## orthorhombic RbTlSe (rubidium thallium selenide) (space group Pnma)
r2SCAN+rVV10 results
energy of formation: -0.89 eV/atom

## cubic ordered Cs0.75Rb0.25H (space group Pm-3m)
PET-OMAD-S (machine-learned potential) results
energy of formation: -0.19 eV/atom

## orthorhombic TiReB4 (titanium rhenium boride) (space group Pbam)
a learned potential, which relaxed it where DFT didn't results
volume, as a learned potential alone relaxes it: 9.16 Å³ per atom
formation energy, as a learned potential alone relaxes it: -0.354 eV per atom
energy above rivals, as a learned potential alone relaxes it: 374 meV per atom

## Cs4Sb2S5 (space group C2)
a learned potential, at 300 K with vibrations, on a structure that the potential relaxed and DFT didn't results
volume at 300 K with vibrations by a learned potential: 38.56 Å³ per atom

## Rb3AuGe4 (space group Pmmn), temperature: 300
PET-OMAD, anharmonic (SCPH), on a structure that the potential relaxed and DFT didn't results
vibrational free energy at 300 K by SCPH in a learned potential: -70.1 meV per atom
temperature from which it is stable by SCPH in a learned potential: 0.0 K

## tetragonal ordered Sc0.5Al0.5N (space group P4/mmm), uniaxially strained by +1.2% along [110]
PBE results
calculated band gap: 0.72 eV

## tetragonal TiMo2Al intermetallic (space group P4/mmm)
PET-OMAD-S (machine-learned potential) results
lowest optical phonon at the zone centre (negative if imaginary): 152.2 cm⁻¹

## delafossite-type copper tantalum nitride
r2SCAN+D4 results
volume: 12.3 Å³/atom
experimental value: volume = 12.38 Å³/atom (293 K, diffraction)